DFT results

We ran r2SCAN+rVV10 on MoO2Br2 (space group Cc) and found that its calculated lowest direct bandgap is 1.53 eV.
We ran DFT-HSE06 on CaVP2O7 (space group P21/c) and found that its calculated lowest direct bandgap is 4.11 eV.
We ran DFT-HSE06 on Cd4Be3Si3O12S (space group P-43n) and found that its calculated lowest direct bandgap is 4.69 eV and its calculated E_gap with SO coupling is 4.66 eV.
When Cs3Rb2KH6 (space group C2/m) is calculated with DFT-HSE06, the calculated lowest direct bandgap is 3.48 eV and the calculated E_gap with SO coupling is 3.43 eV.
We ran GW (G₀W₀@r2SCAN) on ordered W0.5Mo0.5S2 (space group P-6m2) and found that its calculated lowest direct bandgap is 1.98 eV, its Z_VBM is 0.76, its QP renormalization factor Z_CBM is 0.74, its calculated E_gap with SO coupling is 1.37 eV and its calculated spin-orbit-corrected direct band-gap energy is 1.76 eV. In the lab, W0.5Mo0.5S2 (alloy, 2H, P63/mmc) shows a smallest direct gap of 1.94 eV (80 K, reflectance spectroscopy). In the lab, W0.5Mo0.5S2 (alloy, P63/mmc) shows a band gap of 1.4 eV (photoluminescence at ambient conditions).
We ran DFT-HSE06 on CoUSe3 (space group Pnma) and found that its calculated lowest direct bandgap is 0.14 eV.
We ran DFT-HSE06 on ordered Sn0.8Si0.2Te (space group P1) and found that its calculated lowest direct bandgap is 0.38 eV.
We ran r2SCANh on B2 CsAu (on the r2SCAN structure) and found that its calculated lowest direct bandgap is 2.19 eV.
We ran DFT-HSE06 on HgAtF (space group P-1) and found that its calculated lowest direct bandgap is 1.37 eV, its calculated E_gap with SO coupling is 0.63 eV and its calculated spin-orbit-corrected direct band-gap energy is 0.74 eV.
When Ba2SeCl2 (space group P-3m1) is calculated with DFT-HSE06, the calculated lowest direct bandgap is 4.35 eV, the calculated E_gap with SO coupling is 4.16 eV and the calculated spin-orbit-corrected direct band-gap energy is 4.28 eV.
When ZnGe(PO4)2 (space group C2/m) is calculated with DFT-HSE06, the calculated lowest direct bandgap is 5.53 eV and the calculated E_gap with SO coupling is 5.14 eV.
We ran DFT-HSE06 on K4CaI6 (space group R-3c) and found that its calculated lowest direct bandgap is 4.89 eV.
We ran DFT-HSE06 on RbCuAsCl6 (space group C2) and found that its calculated lowest direct bandgap is 2.20 eV.
When MoO3 (space group R-3) is calculated with DFT-HSE06, the calculated lowest direct bandgap is 3.39 eV. Experiment gives MoO3 (orthorhombic alpha-MoO3, Pnma) a smallest direct gap of 3.2 eV (nanostructure, diffuse reflectance spectroscopy).
When HoAl3Cl12 (space group P3112) is calculated with DFT-HSE06 (remark: 4f levels left out), the calculated lowest direct bandgap is 5.76 eV and the calculated E_gap with SO coupling is 5.73 eV.
We ran DFT-HSE06 on Be2(BO3)(OH)·H2O (space group P1) and found that its calculated lowest direct bandgap is 7.71 eV and its calculated E_gap with SO coupling is 7.48 eV.
When Ba2Hf3Se8 (space group C2/m) is calculated with r2SCAN+rVV10, the calculated lowest direct bandgap is 1.61 eV and the calculated E_gap with SO coupling is 1.50 eV.
When MnI2 (space group P-3m1) is calculated with MS2, the calculated lowest direct bandgap is 2.28 eV. Experiment gives MnI2 (P-3m1) a band gap of 4.4 eV (film, 1 layer, scanning tunnelling microscopy and spectroscopy).
We ran DFT-HSE06 on Cr2RhPuO8 (space group Cmmm) and found that its calculated lowest direct bandgap is 1.05 eV.
We ran DFT-r2SCAN on Li2GaH5 (space group I41/amd) and found that its calculated lowest direct bandgap is 4.18 eV.
We ran DFT-HSE06 on K2Ge(OH)6 (space group R-3) and found that its calculated lowest direct bandgap is 6.35 eV.
We ran DFT-HSE06 on TlErGeBr6 (space group P312) (remark: 4f levels left out) and found that its calculated lowest direct bandgap is 4.19 eV, its calculated E_gap with SO coupling is 3.78 eV and its calculated spin-orbit-corrected direct band-gap energy is 3.96 eV.
When LiTlPm2S4 (space group Cmcm) is calculated with DFT-HSE06 (remark: 4f levels left out), the calculated lowest direct bandgap is 2.43 eV, the calculated E_gap with SO coupling is 2.19 eV and the calculated spin-orbit-corrected direct band-gap energy is 2.42 eV.
When Ga5As5H5I2BrCl2 (space group Pmn21) is calculated with HSE06+D3, the calculated lowest direct bandgap is 2.24 eV, the calculated E_gap with SO coupling is 2.04 eV, the density is 4.17 g/cc and the E_compound − E_competing phases is 52 meV/atom.
We ran DFT-HSE06 on YbFe(PO4)2 (space group C2/m) and found that its calculated lowest direct bandgap is 3.77 eV.
When Cs2RbCoH6 (space group Fm-3m) is calculated with DFT-HSE06, the calculated lowest direct bandgap is 4.27 eV and the calculated E_gap with SO coupling is 4.18 eV.
When Li2BaP4 (space group Fddd) is calculated with DFT-HSE06, the calculated lowest direct bandgap is 0.85 eV, the calculated E_gap with SO coupling is 0.37 eV and the calculated spin-orbit-corrected direct band-gap energy is 0.85 eV.
When TlHCl4 (space group C2/c) is calculated with DFT-HSE06, the calculated lowest direct bandgap is 3.56 eV, the calculated E_gap with SO coupling is 3.44 eV and the calculated spin-orbit-corrected direct band-gap energy is 3.57 eV.
When Ca2BiTaO6 (space group R3) is calculated with DFT-HSE06, the calculated lowest direct bandgap is 5.01 eV and the calculated E_gap with SO coupling is 4.12 eV.
We ran B3LYP on PbVO2(SeO3)F (space group Pbca) (on the r2SCAN structure) and found that its calculated lowest direct bandgap is 4.38 eV.
We ran DFT-HSE06 on C24H20Br2O6 (space group P-1) and found that its calculated lowest direct bandgap is 2.71 eV and its calculated E_gap with SO coupling is 2.58 eV.
When CdSbS2Cl (space group Pnma) is calculated with DFT-HSE06, the calculated lowest direct bandgap is 2.48 eV, the calculated E_gap with SO coupling is 2.35 eV and the calculated spin-orbit-corrected direct band-gap energy is 2.42 eV.